Computed values

Q: What does r2SCAN+rVV10 give for cubic CsBaBi (F-43m, no. 216)?
A: The bulk modulus is 17 GPa.

Task: estimate the GW (G0W0@r2SCAN) result for monoclinic CsSb(CO3)F2 (P21, no. 4).
Answer: calculated band-gap energy 7.2 eV

Q: What does r2SCAN+U give for trigonal TiCl2 (P-3m1, no. 164)?
A: The mass density is 2.69 g/cm³.
Experimentally, it has a density of 3.1 g/cm³.

Task: estimate the r2SCAN result for karelianite (V2O3).
Answer: mass density 5.02 g/cm³, energy above the lowest-energy combination of other phases -38 meV per atom, cohesive energy of the solid 6.23 eV per atom and N(E_F) 0.45 per eV per atom
Experiment gives it a density of 4.87 g/cm³ (corundum, given as specific gravity) and a cohesive energy of 6.21 eV per atom (heats of formation).

Task: estimate the r2SCAN+U result for orthorhombic Ba2Co2O5 (Ima2, no. 46).
Answer: mass density 5.83 g/cm³ and N(E_F) 0.19 per eV per atom

Task: estimate the r2SCAN result for rhombohedral Zn3ScGaO6 (R3m, no. 160).
Answer: LTC in the direction of easiest heat flow at 300 K from the phonon Boltzmann equation at the r2SCAN level 23.61 W m⁻¹ K⁻¹, Λ at κ_cum/κ_L = 0.5 (r2SCAN phonon BTE, 300 K) 73.4 nm, isotope-pure κ_ph at T = 300 K, averaged over directions (BTE, r2SCAN) 19.81 W m⁻¹ K⁻¹ and 4ph scattering rate Γ_4ph normalised by the total rate for heat-carrying modes at 300 K (BTE with r2SCAN force constants) 7 %

Q: What does PBEsol give for L12 TiRh3?
A: The lowest optical phonon frequency at Γ (imaginary shown as negative) is 173.3 1/cm and the electronic mean free path ℓ at 300 K is 7.183 nm.

Q: What does PBE give for rhombohedral PbBi2O4 (R-3m, no. 166)?
A: The formation energy is -1.1 eV per atom.

Task: estimate the HSE06@PBE result for the orthorhombic SnSSe(110) surface (Imma, no. 74) (8.0 Å film).
Answer: CBM depth below vacuum 4.9 eV

Q: What does BEEF-vdW give for ZrAl3-type Pd3In (I4/mmm)?
A: The total magnetic moment per atom is 0.0 μB per atom.

Q: What does HSE06 give for CHPO (P3m1)?
A: The calculated direct gap E_g^dir is 4.77 eV.

Task: estimate the PBEsol result for C40 CrSi2.
Answer: elastic constant C33 439.2 GPa, elastic constant C44 160.2 GPa, Poisson's ratio ν_H in the Hill approximation 0.187, longitudinal wave velocity of the polycrystalline aggregate 9.167 km/s, transverse sound velocity v_t of the polycrystalline aggregate 5.689 km/s and Debye temperature (elastic) 825.1 K
Experiment gives CrSi2 (P6222) a C33 of 385.2 GPa (single crystal), a C44 of 149.1 GPa (single crystal), a Poisson's ratio of 0.18 and a Debye temperature of 793 K (single crystal, from elastic constants, from the single-crystal elastic constants of Nakamura).